Calculated properties

r2SCAN predicts that As₄Cd₂PbSn (I4̄2m) has an average volume per atom of 29 Å³/atom. r2SCAN gives Ga₈Sc₂Zn (P4/mmm) a reflectance at a wavelength of 450 nm of 70 %, a reflectance at a wavelength of 550 nm of 70 %, a reflectance at a wavelength of 633 nm of 70 % and a reflectance at a wavelength of 650 nm of 70 %. r2SCAN+U shifted to the HSE06 gap gives Ag3MnO4 (C2/c) a refractive index n (λ → ∞) of 2.59, an electronic contribution to the dielectric constant of 6.73, a n(589 nm) of 2.91, a static electronic birefringence of 0.113, a double refraction for 589 nm light of 0.229 and an energy at which direct absorption first reaches 1 per micrometre of 1.61 eV. HSE06 predicts that GeI₂Tm₂ (R3̄m) (remark: 4f levels left out) has a calculated bandgap of 0.5 eV. r2SCAN predicts that Ca₅MgZn₂ (I4/mcm) (remark: metallic, and in good metals electrons carry most of the heat) has a Pugh's ratio B/G of 2.54, a longitudinal sound velocity of 4.11 km s⁻¹, a shear-wave speed cs of 2.09 km s⁻¹, a mean sound speed of 2.34 km s⁻¹, a T_Debye of 221 K and a κ_min of 0.46 W/m-K. r2SCAN predicts that the (010) surface of DyMgCo (Cmcm) has a surface energy σ of 0.9 J/m². r2SCAN+U+rVV10 predicts that Cl₄CoCsK (P2₁/m) has a calculated bandgap of 3.6 eV. Experiment gives C (Fd-3m) a volume of 5.67 Å³/atom (diffraction). vdW-DF2 gives carbon (C2/m) an average volume per atom of 6 Å³/atom.